First-principles data

## glassy Zn0.74In0.13W0.13O1.325
r2SCAN+rVV10 results
remark: a learned potential made the glass
mass per unit volume: 6.106 g/cm³
Young modulus: 87.715 GPa
mean coordination of the cations: 4.560
average bond length: 1.998 Å
formation energy relative to the pure elements: -1.739 eV/atom

## Al3InNAs3 (P3m1)
r2SCAN results
crystal density: 4.323 g/cm³
mean nearest-neighbour distance: 2.332 Å
lattice parameter a: 3.863 Å
length of lattice vector c: 12.92 Å
mean N-site bond distance (CN = 4): 2.247 Å

## NbTi3C4 (Cmmm)
r2SCAN results
crystal density: 5.66 g/cm³
formation energy with respect to competing phases: 1 meV/atom
crystal binding energy relative to isolated atoms: 7.29 eV/atom
density of states at the Fermi level: 0.23 per eV per atom

## Be2Hf (P6/mmm)
r2SCAN results
crystal density: 8.34 g/cm³
formation energy with respect to competing phases: 2 meV/atom
crystal binding energy relative to isolated atoms: 4.88 eV/atom
density of states at the Fermi level: 0.49 per eV per atom
experiment: density = 8.322 g/cm³ (X-ray density)

## KFeO2 (potassium ferrite) (Pna2_1)
r2SCAN+U results
crystal density: 3.20 g/cm³
formation energy with respect to competing phases: 86 meV/atom

## CuNiZrB glass (atomic ratio Cu:Ni:Zr:B = 43:16:11:30)
r2SCAN results
remark: a learned potential made the glass
volumetric mass density: 7.58 g/cm³

## Ca2WTeO8 (I-4)
r2SCAN results
crystal density: 5.51 g/cm³
formation energy with respect to competing phases: 26 meV/atom
crystal binding energy relative to isolated atoms: 5.49 eV/atom

## Sr3NaSiS3 (I-43m)
r2SCAN results
crystal density: 3.16 g/cm³
formation energy with respect to competing phases: 65 meV/atom
crystal binding energy relative to isolated atoms: 4.30 eV/atom

## VMnLiO4 (Cmcm)
r2SCAN results
crystal density: 3.77 g/cm³
formation energy with respect to competing phases: -2 meV/atom
crystal binding energy relative to isolated atoms: 5.42 eV/atom

## orthorhombic lanthanum yttrium oxide
r2SCAN results
crystal density: 6.00 g/cm³
crystal binding energy relative to isolated atoms: 7.08 eV/atom

## ordered LaCuGe0.5Sn0.5 (P-6m2)
r2SCAN results
crystal density: 6.979 g/cm³
mean nearest-neighbour distance: 2.790 Å
lattice parameter a: 4.437 Å
length of lattice vector c: 8.322 Å
mean La-site bond distance (CN = 14): 3.424 Å

## Cs2TeO4 (cesium tellurate) (Pnma)
r2SCAN results
crystal density: 4.54 g/cm³
formation energy with respect to competing phases: -115 meV/atom
crystal binding energy relative to isolated atoms: 3.67 eV/atom

## AlCu2Ru (Pmmm)
r2SCAN results
crystal density: 8.455 g/cm³
mean nearest-neighbour distance: 2.506 Å
lattice parameter a: 3.155 Å
b: 3.894 Å
length of lattice vector c: 4.079 Å
mean Ru-site bond distance (CN = 12): 2.635 Å

## NbPd7 (C2/m)
r2SCAN results
crystal density: 11.51 g/cm³
formation energy with respect to competing phases: 59 meV/atom
crystal binding energy relative to isolated atoms: 4.65 eV/atom
density of states at the Fermi level: 0.58 per eV per atom

## Sn3PtBa (I4mm)
r2SCAN results
crystal density: 8.428 g/cm³
mean nearest-neighbour distance: 2.862 Å
lattice parameter a: 4.934 Å
length of lattice vector c: 11.15 Å
mean radius of the first coordination shell around the tin site: 2.923 Å
experiment: a = 4.85 Å (single crystal, single-crystal X-ray diffraction)

## Ta3GdO6 (P6_322)
r2SCAN results
crystal density: 10.23 g/cm³
formation energy with respect to competing phases: 46 meV/atom
crystal binding energy relative to isolated atoms: 7.43 eV/atom